Calculated properties

According to HSE06 hybrid DFT, PbCsAsBr6 (P312) has a computed band-gap energy of 3.6 eV.
At the HSE06 hybrid DFT level, the In8Au (110) surface (I4/mmm) (13.9 Å thick) shows a computed band-gap energy of 0.0 eV.
According to HSE06 hybrid DFT, nickelous oxalate (NiC2O4) (P2_1/c) has a computed band-gap energy of 4.5 eV.
At the HSE06 hybrid DFT level, CrTe7S8O32 (P1) shows a computed band-gap energy of 1.9 eV.
According to HSE06 hybrid DFT, Ta2NiS4 (P-3m1) has a computed band-gap energy of 0.0 eV.
According to HSE06 hybrid DFT, BiNaTe2 (R-3m) has a computed band-gap energy of 1.6 eV.
According to PBEsol+D3, Sb2SSeTe (C2/m) ((100) in-plane biaxial strain of -3%) has a computed band-gap energy of 0.0 eV.
At the HSE06 hybrid DFT level, Mo2HfSi2C5 (P3m1) (in the unit cell of TiMo2Si2C5) shows a computed band-gap energy of 0.0 eV.
According to HSE06 hybrid DFT, AgBiMnCl6 (P-31c) has a computed band-gap energy of 4.0 eV.
According to vdW-DF-cx, β-stannous sulfide (Cmcm) (+0.8% uniaxial strain parallel to [010]) has a computed band-gap energy of 0.1 eV. In experiments on unstrained SnS (alpha-SnS, orthorhombic Pnma), the band gap is 1.05 eV.
According to HSE06 hybrid DFT, Pt2BiSe3 (P-3m1) has a computed band-gap energy of 0.0 eV.
According to HSE06 hybrid DFT, FeNi2S4 (Fd-3m) has a computed band-gap energy of 0.0 eV.
At the HSE06 hybrid DFT level, Al3PSb2 (I-4m2) (at a pressure of 1.5 GPa) shows a computed band-gap energy of 1.5 eV.
According to HSE03, the Pd3Rb2S4 (010) surface (Fddd) (8.0 Å thick) has a computed band-gap energy of 0.0 eV.
According to HISS+SOC, Ca2Ba2SbTe2Cl (I4/mmm) has a computed band-gap energy of 1.4 eV.
At the vdW-DF-C09 level, ZnLuAsO (P4/nmm) shows a computed band-gap energy of 1.1 eV.
According to DFT (PBEsol), chromium(III) nitride (CrN) (P6_3/mmc) (-2% uniaxial strain parallel to [1-100]) has a computed band-gap energy of 0.0 eV.
According to HSE06 hybrid DFT, NaIBr (C2/m) has a computed band-gap energy of 2.2 eV.
According to HSE06+D3, C10H5ClSe3 (P-1) has a computed band-gap energy of 1.6 eV.
According to HSE12+SOC, Ca2Hg2SiGe (P-6m2) has a computed band-gap energy of 0.0 eV.
At the HSE06 hybrid DFT level, CuCaLi3Te3 (I-4m2) shows a computed band-gap energy of 2.5 eV.
At the HSE06 hybrid DFT level, Bi8Ga15IrP8 (C2) shows a computed band-gap energy of 0.0 eV.
According to DD-r²SCANH, PNF2 (Cmc2_1) has a computed band-gap energy of 10.4 eV.
At the HSE06+D3 level, a sheet of Sb2SSe2 (R3m) (3 layers) shows a computed band-gap energy of 0.4 eV. Measurements on Sb2SSe2 (alloy, Pnma) find a band gap of 1.25 eV (nanostructure, optical absorption).
At the HSE06 hybrid DFT level, CuSe6F2 (P-1) shows a computed band-gap energy of 1.6 eV.
At the HSE06 hybrid DFT level, TlPd5Sb (P4/mmm) shows a computed band-gap energy of 0.0 eV.
According to HSE06 hybrid DFT, Hg2CeF8 (I-42m) has a computed band-gap energy of 3.7 eV.
According to vdW-DF3-opt1, MoSi5C6 (P3m1) has a computed band-gap energy of 0.0 eV.
According to r2SCAN meta-GGA, Na4Au2BiAs (Amm2) has a computed band-gap energy of 0.6 eV.
According to HSE06 hybrid DFT, ordered GaSb0.75P0.25 (P-43m) has a computed band-gap energy of 0.6 eV.
At the HSE12 level, In2Pd4Ti3ZrSb2 (C2) shows a computed band-gap energy of 0.8 eV.
According to r2SCAN meta-GGA, Cu2Pd2TiHf2As4 (Pm) has a computed band-gap energy of 0.0 eV.